{"compound": "BeTe (beryllium telluride)", "space_group": "F-43m, no. 216", "system": "-1% uniaxial strain along [111]", "experimental value": "unstrained BeTe (F-43m): band gap 2.8 eV (indirect)", "method": "PBE+SOC", "calculated band gap [eV]": 1.59}
{"compound": "In2AlN3", "space_group": "P-3m1, no. 164", "method": "HSE06 hybrid DFT", "calculated band gap [eV]": 2.33}
{"compound": "rock-salt rubidium iodide", "experimental value": "band gap 6.1 eV (rocksalt)", "method": "GW (G₀W₀@PBE)", "calculated band gap [eV]": 6.20}
{"compound": "LaThTaO6", "space_group": "P-62c, no. 190", "method": "r2SCAN meta-GGA", "calculated band gap [eV]": 4.61}